[r2SCAN+SOC] LaYPd2 intermetallic in Amm2: computed band gap Eg = 0.00 eV
[DFT-PBEsol] Zn3CdSSeTe2 in Cm: computed band gap Eg = 0.71 eV
[PBEsol+DMFT] dimolybdenum trioxide in R-3c, +2% uniaxial strain along [11-20]: computed band gap Eg = 0.00 eV
[DFT-HSE06] HgZn15Si8O40 in P1: computed band gap Eg = 3.94 eV
[HSEsol] Sc6Ga2O (scandium gallium oxide) in Fm-3m: computed band gap Eg = 0.00 eV
[DFT-r2SCAN] Co4PtNi intermetallic in P6/mmm, at 9 GPa: computed band gap Eg = 0.00 eV
[HISS] Ta5VRhNi in P1, P1 order with 58% unlike pairs: computed band gap Eg = 0.00 eV
[DFT-HSE06] KNaS2 (potassium sodium sulfide) in P-62m: computed band gap Eg = 2.25 eV
[PBE0] Sc2GeTe4 in Fd-3m: computed band gap Eg = 1.44 eV
[DFT-HSE06] PtN2Se2 in C2/m: computed band gap Eg = 1.99 eV
[r2SCAN+rVV10] ZnBe2Se3 (zinc beryllium selenide) in R3m: computed band gap Eg = 2.74 eV
[DFT-HSE06] Sr2GaTaO6 in I4/m: computed band gap Eg = 5.69 eV
[HSEsol] GdAg4Cu4In3Ga4Se16 in P-4: computed band gap Eg = 1.21 eV
[DFT-HSE06] BaMgAsF in P4/nmm: computed band gap Eg = 2.20 eV
[vdW-DF-C09] Ga3P2Sb in Imm2: computed band gap Eg = 0.62 eV [measured: Ga3P2Sb (alloy, F-43m): band gap = 1.7 eV (film, spectroscopic ellipsometry)]
[optPBE-vdW] Ga3Al3As2Sb4 in P3m1, -2.4% biaxial strain in the (10-10) plane, other dimensions held: computed band gap Eg = 0.00 eV
[r2SCAN+rVV10] YCl3 in C2/m: computed band gap Eg = 5.02 eV
[HSE03] NiZn8 intermetallic in I4/mmm, on the lattice of NiAg8: computed band gap Eg = 0.00 eV
[DFT-HSE06] indium sesquitelluride in C2/m: computed band gap Eg = 1.27 eV [measured: In2Te3 (sphalerite, F-43m): band gap = 1.04 eV]
[DFT-HSE06] Ni2AuGa intermetallic in P4/mmm, +2.4% biaxial strain in the (001) plane, other dimensions held: computed band gap Eg = 0.00 eV
[DFT-HSE06] indium orthoniobate in C2/m: computed band gap Eg = 5.14 eV
[HSEsol] NaClO3 in P213: computed band gap Eg = 7.64 eV
[DFT-HSE06] alpha-SrCr2O4: computed band gap Eg = 4.56 eV
[DFT-HSE06] CsYBeTe3 in Cmcm: computed band gap Eg = 1.99 eV